{"formula": "tetragonal Pb4HgS4Te", "sg": "I4/m, No. 87", "xc": "HSE06", "density of states within about 0.2 eV of the Fermi level [states/eV per atom]": 0.064}
{"formula": "Heusler TiNi2Ga", "xc": "HSE12s", "density of states within about 0.2 eV of the Fermi level [states/eV per atom]": 0.598, "mean Fermi velocity [10⁵ m/s]": 3.740}
{"formula": "monoclinic SnReSe4", "sg": "C2/m, No. 12", "xc": "HSE06", "density of states within about 0.2 eV of the Fermi level [states/eV per atom]": 0.241, "spin polarisation near the Fermi level [%]": 39.71, "largest spin moment on one atom [μB]": 2.080}
{"formula": "cubic Zr2MoAu", "sg": "Fm-3m, No. 225", "case": "at the lattice parameters of Ti2MoAu", "xc": "PBEsol+SOC", "density of states within about 0.2 eV of the Fermi level [states/eV per atom]": 0.684, "mean Fermi velocity [10⁵ m/s]": 4.338}
{"formula": "B2 iron monoaluminide", "case": "(111) biaxial strain, ε = +0.8%", "xc": "rev-vdW-DF2", "density of states within about 0.2 eV of the Fermi level [states/eV per atom]": 1.155, "mean Fermi velocity [10⁵ m/s]": 3.054, "spin polarisation near the Fermi level [%]": -71.00, "largest spin moment on one atom [μB]": 0.667, "energy relative to the unstrained cell [meV/atom]": 1.908, "mean in-plane stress, positive in tension [GPa]": 3.237, "experiment": "unstrained FeAl (Pm-3m): ordered moment 0 μB (for Fe)"}
{"formula": "V2InO6", "sg": "C2/m", "xc": "WC", "density of states within about 0.2 eV of the Fermi level [states/eV per atom]": 0.350, "spin polarisation near the Fermi level [%]": 91.98, "largest spin moment on one atom [μB]": 0.369}
{"formula": "orthorhombic Ru2C", "sg": "Pnnm, No. 58", "case": "at the lattice parameters of Co2C", "xc": "PBEsol+SOC", "density of states within about 0.2 eV of the Fermi level [states/eV per atom]": 0.802}
{"formula": "Cd3Be2Se3Te2", "sg": "R3m", "case": "at 4 GPa", "xc": "r2SCAN", "density of states within about 0.2 eV of the Fermi level [states/eV per atom]": 0.195}
{"formula": "hexagonal Zr4In3", "sg": "P6/mmm, No. 191", "xc": "MS0", "density of states within about 0.2 eV of the Fermi level [states/eV per atom]": 0.376}
{"formula": "(100)-oriented tetragonal YPt2Cu2 surface", "sg": "I4/mmm, No. 139", "case": "film thickness 3.7 Å", "xc": "vdW-DF-C09", "remark": "doubtful", "density of states within about 0.2 eV of the Fermi level [states/eV per atom]": 0.507}
{"formula": "tetragonal CuAl8", "sg": "I4/mmm, No. 139", "case": "(001) biaxial strain, ε = -1%", "xc": "LDA", "density of states within about 0.2 eV of the Fermi level [states/eV per atom]": 0.321}
{"formula": "TaIr2Al3", "sg": "P4/mmm", "xc": "r2SCAN", "density of states within about 0.2 eV of the Fermi level [states/eV per atom]": 0.184}
{"formula": "trigonal Ta2SnS2Se4", "sg": "P3m1, No. 156", "xc": "HSE06+D3(BJ)", "density of states within about 0.2 eV of the Fermi level [states/eV per atom]": 0.370}
{"formula": "BaAgSi", "sg": "P63/mmc", "xc": "HSE12s+SOC", "density of states within about 0.2 eV of the Fermi level [states/eV per atom]": 0.658}
{"formula": "NbSi", "sg": "P213", "xc": "WC", "density of states within about 0.2 eV of the Fermi level [states/eV per atom]": 0.526}
{"formula": "(11-20)-oriented hexagonal NbIrCo surface", "sg": "P63/mmc, No. 194", "case": "film thickness 8.4 Å", "xc": "MS-PBEl", "density of states within about 0.2 eV of the Fermi level [states/eV per atom]": 0.842}
{"formula": "SnMoSe4", "sg": "Cm", "case": "at 2 GPa", "xc": "rev-vdW-DF2", "density of states within about 0.2 eV of the Fermi level [states/eV per atom]": 0.416}
{"formula": "orthorhombic Pt2CuAl", "sg": "Pmmm, No. 47", "xc": "r²SCAN+D3(BJ)-ATM", "density of states within about 0.2 eV of the Fermi level [states/eV per atom]": 0.223, "mean Fermi velocity [10⁵ m/s]": 8.929, "energy relative to the P4/mmm structure [meV/atom]": 10.82}
{"formula": "(100)-oriented tetragonal CoPdNi2 surface", "sg": "I-4m2, No. 119", "case": "film thickness 5.4 Å", "xc": "HSE06", "remark": "doubtful: the cells may be in different spin or electronic states, so their differences needn't come from the stated change", "density of states within about 0.2 eV of the Fermi level [states/eV per atom]": 0.220, "spin polarisation near the Fermi level [%]": -4.84, "largest spin moment on one atom [μB]": 2.414}
{"formula": "orthorhombic Mg2PtCu", "sg": "Cmmm, No. 65", "case": "at the lattice parameters of Mg2PtPd", "xc": "LDA", "density of states within about 0.2 eV of the Fermi level [states/eV per atom]": 0.336}
{"formula": "ZrNi5", "sg": "Cmmm", "case": "+1.6% uniaxial strain along [010]", "xc": "HSE06", "density of states within about 0.2 eV of the Fermi level [states/eV per atom]": 0.402, "energy relative to the unstrained cell [meV/atom]": 1.314, "uniaxial stress, positive in tension [GPa]": 2.240}
{"formula": "(001)-oriented monoclinic Pt4Ag surface", "sg": "C2/m, No. 12", "case": "film thickness 17.9 Å", "xc": "TASK", "density of states within about 0.2 eV of the Fermi level [states/eV per atom]": 1.294}
{"formula": "hexagonal lanthanum pentanickel", "sg": "P6/mmm, No. 191", "case": "at the lattice parameters of PuNi5", "xc": "PBEsol", "density of states within about 0.2 eV of the Fermi level [states/eV per atom]": 1.042, "spin polarisation near the Fermi level [%]": -14.56, "largest spin moment on one atom [μB]": 0.276}
{"formula": "fluorite-type PtIn2", "xc": "HSEsol", "density of states within about 0.2 eV of the Fermi level [states/eV per atom]": 0.322, "mean Fermi velocity [10⁵ m/s]": 13.48}
{"formula": "L12 CrPt3", "sg": "Pm-3m", "case": "-3% biaxial strain in the (110) plane", "xc": "PBEsol", "density of states within about 0.2 eV of the Fermi level [states/eV per atom]": 1.070, "mean Fermi velocity [10⁵ m/s]": 3.354, "spin polarisation near the Fermi level [%]": 58.54, "largest spin moment on one atom [μB]": 2.611, "magnetocrystalline anisotropy (positive for an easy axis) [meV/atom]": -0.635, "magnetocrystalline anisotropy per volume (positive for an easy axis) [MJ/m³]": -7.261, "experiment": "unstrained CrPt3 (Pm-3m): ordered moment 2.88 μB (for Cr, polarized neutron diffraction)"}
{"formula": "orthorhombic Ru4Cu", "sg": "Immm, No. 71", "xc": "LDA", "density of states within about 0.2 eV of the Fermi level [states/eV per atom]": 1.043}
{"formula": "cubic MgZrCuZn", "sg": "F-43m, No. 216", "xc": "HSE06", "density of states within about 0.2 eV of the Fermi level [states/eV per atom]": 0.354, "mean Fermi velocity [10⁵ m/s]": 6.959, "shear modulus (Hill average) [GPa]": 53.64, "Young's modulus (Hill average) [GPa]": 135.1, "elastic constant C11 [GPa]": 139.4, "elastic constant C12 [GPa]": 70.88}
{"formula": "BaNiO3-type barium titanium selenide", "case": "+2% [0001] uniaxial strain, lateral dimensions fixed", "xc": "rMS-RPBEl", "remark": "doubtful", "density of states within about 0.2 eV of the Fermi level [states/eV per atom]": 0.227}
{"formula": "(110)-oriented cubic MgTaRu2 surface", "sg": "Fm-3m, No. 225", "case": "film thickness 8.8 Å", "xc": "HLE17", "density of states within about 0.2 eV of the Fermi level [states/eV per atom]": 0.684}
{"formula": "orthorhombic Nb2Sn", "sg": "Cmmm, No. 65", "xc": "WC", "density of states within about 0.2 eV of the Fermi level [states/eV per atom]": 0.610}
{"formula": "MnIrCoGe", "sg": "F-43m", "case": "at 3 GPa", "xc": "LDA", "density of states within about 0.2 eV of the Fermi level [states/eV per atom]": 0.453, "mean Fermi velocity [10⁵ m/s]": 3.702, "spin polarisation near the Fermi level [%]": 14.83, "largest spin moment on one atom [μB]": 3.172}
{"formula": "(100)-oriented monoclinic Ba8Au2P surface", "sg": "C2/m, No. 12", "case": "film thickness 13.2 Å", "xc": "HSE06", "density of states within about 0.2 eV of the Fermi level [states/eV per atom]": 0.744}